DFT results

NpPdRbSe3 (space group P21/m) by r2SCAN+rVV10 → highest spin moment in any atom-centred sphere 3.13 μB
Au8Rh (space group I4/mmm) by GGA-PBEsol → bulk elastic modulus 184 GPa
BrI3Tc (space group P21/m) by HSE → calculated lowest direct bandgap 1.14 eV
RhPtAl2 (space group I4/mmm) by r²SCAN → C11 322 GPa, C12 151 GPa, C13 173 GPa, C33 269 GPa, C44 106 GPa, C66 156 GPa
AgAu4Cu5 (space group Pmmm) by r²SCAN → reflectivity (450 nm) 52 %, reflectivity (550 nm) 64 %, reflectivity (633 nm) 73 %, reflectivity (650 nm) 76 %
AgO2Sc (space group P63/mmc), at 8 GPa by GGA-PBEsol → cell volume per atom 12.9 Å³ per atom
F2Mn (space group Pbcn) by r2SCAN + spin-orbit coupling → magnetic anisotropy constant K 0.17 MJ/m³, anisotropy energy E_ani 0.041 meV per magnetic atom
AsCu3O4 (space group P-43m) by r²SCAN (remark: has imaginary modes; may be too low, without LO-TO splitting) → upper limit of the phonon spectrum 726 1/cm
Au3BaH6K (space group R3) by HSE → calculated lowest direct bandgap 3.19 eV, calculated energy gap including spin-orbit interaction 2.96 eV, calculated minimum vertical band gap in the presence of SOC 2.96 eV
Bi5HgSr8 (space group I-4) by r2SCAN+rVV10 → elastic shear modulus 14 GPa, Young modulus 37 GPa
IrLiSnZr (space group F-43m) by vdW-DF-cx → formation enthalpy -0.76 eV/atom
C4RuSc3 (space group C2/m) by r²SCAN → cell volume per atom 11.5 Å³ per atom; vs experiment: volume = 11.50 Å³/atom (293 K, diffraction)
wurtzite InAs (space group P63mc) by r2SCAN+rVV10 → effective mass of holes in the a–b plane 0.57 m₀, c-axis hole mass m_h,c 0.84 m₀; vs experiment: InAs (F-43m): hole mass = 0.41 m_e (mean value); InAs (zincblende, F-43m): hole mass = 0.41 m_e (300 K)
Ba2O3Sr (space group Immm) by r²SCAN → C44 38.9 GPa, C55 46.5 GPa, C66 39.5 GPa
Bi2Hf2PdRu (space group I-42d) by r²SCAN → bulk modulus divided by modulus of rigidity 2.49, longitudinal sound velocity v_L 4.02 km s⁻¹, transverse sound velocity 2.05 km s⁻¹, Debye-averaged speed of sound 2.30 km s⁻¹, Debye temperature (Θ_D) 244 K, minimum lattice thermal conductivity κ_min 0.58 W m⁻¹ K⁻¹
AlCCrMn2 (space group P4/mmm) by r²SCAN → principal EFG component V_zz at the Cr site -12.0 ×10²¹ V/m², asymmetry parameter of the electric field gradient at Cr 0.18, magnitude of the Cr quadrupole coupling constant 43.7 MHz, highest zero-field quadrupole resonance frequency of the Cr nuclei 22.0 MHz, principal EFG component V_zz at the Mn site -10.1 ×10²¹ V/m², asymmetry parameter of the electric field gradient at Mn 0.26